Simulation summary

1. Ta2CS2, Nb substituting for Ta in a sheet, 1 in 14: HSE06 hybrid DFT substitution energy 0.05 eV
2. Li3AgH4 (Pmn2_1, #31): r2SCAN meta-GGA ΔHf -0.30 eV atom⁻¹
3. SrHg2O2Cl2 (P2_1/c, #14), vacant Hg site, site 4e at 0.4 0.67 0.37: r2SCAN with HSE06 band edges ZPL (e⁻ capture at q = -1) 1.18 eV, lattice relaxation energy for electron capture by the -1 charge state 0.75 eV, avg. phonon energy (e⁻ capture at q = -1) 28 meV, lower limit on the Huang–Rhys factor for electron capture by a center of charge -1 26.6, classical barrier for electron capture by multiphonon emission at a center of charge -1 0.06 eV
4. Sn6SiO8 (P63mc), holes: r2SCAN with spin–orbit coupling 300 K Seebeck coefficient when doped to 1e+18 carriers per cubic centimeter 736 μV/K, 300 K Seebeck coefficient when doped to 1e+19 carriers per cubic centimeter 538 μV/K, 300 K Seebeck coefficient when doped to 1e+20 carriers per cubic centimeter 339 μV/K, 300 K Seebeck coefficient when doped to 1e+21 carriers per cubic centimeter 134 μV/K
5. BaZnMo2O8 (P-3m1, #164), (10-10) slab, terminated by O (out of MoO2) over MoO (out of MoO2) and 2 O: r2SCAN meta-GGA E_surf 0.48 J/m^2
6. C12H14O16Zn3 (P-1, #2): r2SCAN+rVV10 ΔHf -0.92 eV atom⁻¹
7. Z phase (NbCrN), (101) slab, 5.5 Å film: HISS (remark: doubtful: it includes the strain energy of another functional's geometry) E_surf 4.05 J/m^2
8. CsCeTiS4 (P2_1/m, #11): r2SCAN+rVV10 VB1–VB2 splitting in the spin channel of the VBM 0.00 eV, splitting between the highest spin-up and highest spin-down valence states 1.36 eV
9. alpha-Cs3Sb2Cl9 (P-3m1, #164): r2SCAN+rVV10 E above hull 0.0 meV atom⁻¹, cohesive energy per atom 3.13 eV atom⁻¹, density 3.55 g/cc, formation energy with SOC -1.711 eV atom⁻¹
10. LaNiBN (P4/nmm, #129): r2SCAN meta-GGA mean on-site interatomic force constant (IFC) for La 157 N/m, mean on-site interatomic force constant (IFC) for Ni 135 N/m, mean on-site interatomic force constant (IFC) for B 201 N/m, mean on-site interatomic force constant (IFC) for N 202 N/m
11. RuCuO4 (Pnc2), neutral Cu-on-Ru antisite, 24-atom cell, from the pure elements: HSE06 hybrid DFT (remark: doubtful: it includes the strain energy of another functional's geometry) energy of formation 4.69 eV
12. CsAlP2O7 (P2_1/c, #14): r2SCAN meta-GGA atomic volume 13.5 A^3/atom
13. Sr2TaNO3 (Cmcm): HSE03 calculated electronic band gap 1.81 eV
14. Al (Fm-3m, #225): r2SCAN, with independent particles imaginary part of the film's refractive index at 193 nm 2.33, 193 nm refractive index (RI) of the film 0.15, film thickness required to reach an optical density of 3 at 193 nm 52 nm
15. Mo2C (Pbcn): r2SCAN meta-GGA bulk modulus K 308 GPa [expt.: bulk modulus 307 GPa (by high-pressure x-ray diffraction)]
16. ZrGe2 (Cmcm, #63): MACE-MPA-0 (machine-learned potential) lowest optical-branch frequency at the BZ center (negative for an imaginary mode) 95.74 cm-1
17. Ti3SiO (Cmcm): r2SCAN meta-GGA ΔHf -1.60 eV atom⁻¹
18. AgAlTeS (Cc, #9), at 300 K: r2SCAN+rVV10 κ_lat 1.1 W m-1 K-1, isotopically pure κph 1.1 W m-1 K-1, lattice thermal conductivity at a grain size of 100 nm 0.77 W m-1 K-1, lattice thermal diffusivity 0.71 mm²/s, CV per unit volume 1.50 MJ/(m³ K), heat-capacity-weighted phonon–phonon linewidth in per cent of frequency 3.3
19. HfPd6In5 (Cmmm, #65): r2SCAN meta-GGA atomic volume 17.5 A^3/atom
20. Ca3AsN (Pnma, #62), C substituting for N: r2SCAN with HSE06 band edges zero-phonon line for hole capture in charge state -1 0.91 eV, relaxation energy for hole capture in charge state -1 0.36 eV, ⟨ħω⟩ (h⁺ capture, initial q = -1) 38 meV, lower limit on the Huang–Rhys factor for hole capture by a center of charge -1 9.4, classical barrier ΔEb for non-radiative hole capture in the -1 charge state 0.21 eV, PL band maximum ħω_max for radiative capture of a VBM hole in charge state -1 0.55 eV
21. ZrAg5 (P-62m): GGA-PBEsol (remark: without LO-TO splitting) highest optical phonon frequency at Γ 185 cm-1
22. Sc2Pt4GeSi (Amm2): r2SCAN meta-GGA bare plasma frequency ωpl 3.68 eV, Fermi velocity vF (rms) 5.57 ×10⁵ m/s, ρ0 × λ 21.9 ×10⁻¹⁶ Ω m², lowest Drude plasma frequency 2.68 eV, maximum plasma frequency 4.96 eV, ρ0λ along the best axis 12.9 ×10⁻¹⁶ Ω m²
23. Mg3ZnSe4 (Amm2): r2SCAN meta-GGA (remark: without LO-TO splitting) highest optical phonon frequency at Γ 315 cm-1
24. Rb2BaLaF8 (I-4m2, #119): HSE06 hybrid DFT calculated electronic band gap 0.23 eV